Compound, Space group, Functional, Mean atomic volume [Å^3/atom], experiment
CrSi2, No. 70, SevenNet-0 (machine-learned potential), 11.9, CrSi2 (P6422): volume 12.02 Å³/atom (diffraction)
Rb2P5N, No. 69, PET-OMat-S+D3(BJ) (machine-learned potential), 30.7, -